Computed values

When MnTi3O6 (P1) (double counting: fixed, kelvin: 600) is calculated with PBEsol+DMFT at 600 K with a fixed double counting, paramagnetic, the paramagnet's largest lasting local moment along one axis by DMFT is 4.74 μB and the largest instantaneous local moment along one axis by DMFT is 4.76 μB. When Ca2Mg2Pd6Pt3Al6 (R-3m) is calculated with GGA-PBE, the density is 7.66 g/cm³, the energy above competing phases is 54 meV/atom, the cohesive energy is 4.34 eV/atom and the states at Fermi level is 0.41 per eV per atom. We ran r²SCAN on Ca3Cu4Cd4 (I-43m) and found that its volume is 22.0 Å³ per atom. When AuBrCs₂ (P4/mmm) is calculated with HSE, the computed band gap is 2.67 eV. We ran HSE on rubidium metaphosphate (Pnma) and found that its computed least direct gap is 6.58 eV, its density is 2.99 g/cm³ and its energy above competing phases is 9 meV/atom. We ran r²SCAN+rVV10 on AgBrI₈ (P1) and found that its formation energy is -0.09 eV per atom. When B₃BeN₄Rb (Pmm2) is calculated with r²SCAN, the volume is 14.3 Å³ per atom. We ran r²SCAN+rVV10 on CaMgCu (Pnma) and found that its volume is 22.4 Å³ per atom. When EuPtSn (Pnma) is calculated with r²SCAN, the density is 11.05 g/cm³ and the states at Fermi level is 0.78 per eV per atom. We ran r²SCAN on PbReO3 (Imma) and found that its magnetic moment is 0.00 μB per atom. When Y3Co4 (Cmcm) is calculated with GGA-PBE, the formation energy is -0.20 eV per atom. When CaPb3Br8 (P-43m) is calculated with r²SCAN+rVV10, the volume is 32.2 Å³ per atom. When hexagonal Li3P (P63/mmc) (+1.5% biaxial strain in the (11-20) plane, other dimensions held) is calculated with PBE+D3, the electron effective mass is 0.30 electron masses. We ran r²SCAN+rVV10 on BCl₂Sc₂ (P-3m1) and found that its magnetic moment is 0.00 μB per atom. When BaNi₂Si₄ (I4/mmm) is calculated with r²SCAN, the density is 4.52 g/cm³, the energy above competing phases is 160 meV/atom, the cohesive energy is 4.59 eV/atom and the states at Fermi level is 0.48 per eV per atom. When Li2O (Fm-3m) at ambient pressure is measured, the optical gap is 6.6 eV (optical absorption). We ran GGA-PBEsol on lithium oxide (Fm-3m) (P = 2.5 GPa) and found that its computed band gap is 4.91 eV.